Simulation summary

We ran PBEsol on intermetallic SrMg₄Ga₃ (space group #123) and found that its volume is 23.0 Å³ per atom. When HfRh3 (space group Pm-3m) (-2.4% biaxial strain in the (001) plane) is calculated with PBEsol, the volume is 14.4 Å³ per atom. Experimentally, unstrained HfRh3 (Pm-3m) has a volume of 14.96 Å³/atom (diffraction).